Calculated properties

intermetallic Mn3Fe3Pt2Ni2 (P4mm), at 6 GPa
functional: optB88-vdW
DOS near EF (about ±0.2 eV): 0.844 states/eV per atom
spin polarization around the Fermi energy: -9.44 %
highest spin magnetic moment among all atomic sites: 3.395 μ_B

TlGaGeF6 (C2)
functional: r2SCAN
average volume per atom: 18 Å3/atom

In17Al18BP36 (Pm)
functional: r2SCANh
theoretical band gap: 2.3 eV

intermetallic SrLa2Sn9 (P4/mmm)
functional: r2SCAN
elastic modulus c11: 82.0 GPa
elastic modulus c12: 40.9 GPa
elastic modulus c13: 41.3 GPa
elastic modulus c33: 79.9 GPa
elastic modulus c44: 33.6 GPa
elastic modulus c66: 35.8 GPa

copper aluminum tin selenide (CuAlSnSe4) (I-4), pH: 7
functional: a Pourbaix diagram (r2SCAN, with tabulated energies of ions and oxides)
Gibbs free energy relative to the stable Pourbaix phases at 1.23 V and pH 7: 3.42 eV/atom
atomic fraction lost to dissolution or gas evolution at pH 7 and 1.23 V (excluding O and H): 57 %
Pilling–Bedworth ratio for the O-containing solids formed at pH 7 and 1.23 V: 0.6

zinc-blende Ge0.5Si0.5 (F-43m), aluminum on the germanium site, in the growth that favours it most
functional: r2SCAN with HSE06 band edges
formation energy at the VBM for charge state 0: 1.04 eV
formation energy at the VBM for charge state -1: 1.07 eV

titanium molybdenum antimonide (TiMoSb4) (Cm)
functional: r2SCAN
Bader volume averaged over Ti sites: 11.3 Å³
Bader volume averaged over Mo sites: 17.1 Å³
Bader volume averaged over Sb sites: 25.9 Å³

Ca5TiN4F2 (Amm2)
functional: r2SCAN+SOC
energy separation of the spin-split valence bands: 0.00 meV
spin-orbit-induced spin splitting in the conduction band: 0.00 meV

ZnGa2Se3S (Cm)
functional: PET-OMat-S+D3(BJ) (machine-learned potential)
isotropic aggregate VS: 2.382 km s⁻¹
elastic Debye temperature θD: 277.6 K

C16H24Mn2N2O10 (P-1)
functional: r2SCAN+rVV10
per-atom electron population of the occupied C(2p) states: 2.5
C 2p-band center vs. VBM (occupied states): -6.82 eV
per-atom electron population of the occupied O(2p) states: 4.7
O 2p-band center vs. VBM (occupied states): -5.10 eV

intermetallic ZrPd2Pt5 (Fmmm)
functional: r2SCAN
L* (CIELAB colour): 86
CIELAB a*: -2
color parameter b*: 3
chroma (C*ab): 4

Mg (10-10)/CuAl (10-1)
functional: r2SCAN+rVV10
ideal work of separation (W_sep): 1.79 J/m2
shortest interatomic distance across the interface: 2.53 Å
work function of Mg minus that of CuAl: -0.83 eV

Li2PbGeS3Se (Cm), -2% biaxial strain in the (010) plane
functional: LDA
theoretical lowest direct bandgap: 1.992 eV

NaSrScCl6 (P-31c)
functional: r2SCAN+SOC
energy separation of the spin-split valence bands: 0.00 meV
k-linear spin-splitting coefficient of the valence band: 0.00 eV Å
spin-orbit-induced spin splitting in the conduction band: 0.00 meV
CB spin-splitting coefficient α: 0.00 eV Å

film of Pt3W on HfO2
functional: r2SCAN
remark: a learned potential made the glass
workfunction of the detached gate metal: 4.97 eV
work per unit area to separate the interface without relaxation: 1.85 J/m2

cerium iron nickel nitride (Ce2FeNiN) (P4/mmm)
functional: r2SCAN
remark: without LO-TO splitting
highest-frequency Γ mode without LO–TO splitting: 874 1/cm

potassium sodium tin fluoride (KNa2SnF8) (P2/m)
functional: r2SCAN
distance to the convex hull: 21 meV atom⁻¹
energy of cohesion: 3.81 eV/atom
ρ: 3.15 g/cm³
heat of formation with spin-orbit effects included: -2.700 eV/atom

hexagonal GeSb2Te4 (R-3m)
functional: r2SCAN+rVV10
shear modulus: 24.2 GPa
elastic modulus (E): 58.5 GPa
Poisson's ratio: 0.21
ρ: 6.33 g/cm³
bulk modulus of elasticity: 31.2 GPa
Ranganathan–Ostoja-Starzewski anisotropy index: 1.5
lab value: density 6.467 g/cm³ (stable, layered, calculated from lattice parameters)

hafnium gallium tin nitride (Hf4GaSnN2) (P-6m2)
functional: r2SCAN
ρλ product along the least favorable axis: 22.6 ×10⁻¹⁶ Ω m²

titanium zirconium molybdenum sulfide (Ti2ZrMoS8) (P2/m), on the lattice of Ti2ZrMoSe8
functional: rVV10
DOS near EF (about ±0.4 eV): 0.360 states/eV per atom
spin polarization around the Fermi energy: 41.08 %
highest spin magnetic moment among all atomic sites: 1.364 μ_B

BiInO3/LaScO3 on BiInO3(001)
functional: a dielectric-dependent hybrid+SOC
valence-band edge of BiInO3 above that of LaScO3: 0.888 eV
theoretical bandgap of BiInO3: 3.432 eV
theoretical bandgap of LaScO3: 6.119 eV

strontium molybdenum oxide (Sr3MoO6) (C2/m)
functional: HSE06
theoretical band gap: 3.6 eV

Cr3Si-type Mo3Pt
functional: PET-OMAD-S (machine-learned potential)
bulk elastic modulus: 269 GPa

ScSi4B18C (C2/m)
functional: r2SCAN
per-atom electron population of the occupied Sc(3d) states: 1.6
Sc 3d-band center vs. VBM (occupied states): -3.12 eV
per-atom electron population of the occupied Si(3p) states: 2.7
Si 3p-band center vs. VBM (occupied states): -3.12 eV
per-atom electron population of the occupied B(2p) states: 2.4
B 2p-band center vs. VBM (occupied states): -4.88 eV

NbNiTeSe (Pmna)
functional: r2SCAN+rVV10
3d-projected local density of states at the Fermi level per eV per nickel atom: 0.44
4d-projected local density of states at the Fermi level per eV per niobium atom: 0.86
5s-projected local density of states at the Fermi level per eV per tellurium atom: 0.009
5p-projected local density of states at the Fermi level per eV per tellurium atom: 0.17
4p-projected local density of states at the Fermi level per eV per selenium atom: 0.14

Eu2Te4O11 (C2/c)
functional: r2SCAN
bulk elastic modulus: 53 GPa

InF3 (10-14)/rhombohedral Al2O3 (11-23)
functional: r2SCAN+rVV10
ideal work of separation (W_sep): 2.20 J/m2
shortest interatomic distance across the interface: 1.72 Å
interface dipole: 1.61 eV

intermetallic Sr2Rh3PtSn4 (P-4m2)
functional: r2SCAN
interband ε2 at 0.5 eV: 100
interband ε2 at 0.75 eV: 52
interband ε2 at 1 eV: 30
interband ε2 at 1.25 eV: 22
interband ε2 at 1.5 eV: 14
interband ε2 at 2 eV: 10

intermetallic WRu2Zn (Fm-3m), at 10 GPa
functional: LDA
lowest Γ-point phonon frequency excluding acoustic modes (imaginary reported as negative): 152.2 1/cm

MnGaAlSe4 (I-4)
functional: r2SCAN+rVV10
remark: without LO-TO splitting
highest-frequency Γ mode without LO–TO splitting: 364 1/cm

strontium nickel germanide (SrNi2Ge2) (I4/mmm)
functional: r2SCAN
Vzz at the Sr nucleus: -2.50 ×10²¹ V/m²
η of the EFG at Sr: 0.00
magnitude of the Sr quadrupole coupling constant: 18.5 MHz
highest ν_NQR(Sr): 3.08 MHz
Vzz at the Ni nucleus: 0.41 ×10²¹ V/m²
η of the EFG at Ni: 0.00

BiTeI (bismuth telluroiodide) (P6_3mc)
functional: r2SCAN+rVV10
Vzz at the Bi nucleus: 4.94 ×10²¹ V/m²
η of the EFG at Bi: 0.00
magnitude of the Bi quadrupole coupling constant: 50.4 MHz
highest ν_NQR(Bi): 8.40 MHz
Vzz at the Te nucleus: -6.39 ×10²¹ V/m²
η of the EFG at Te: 0.00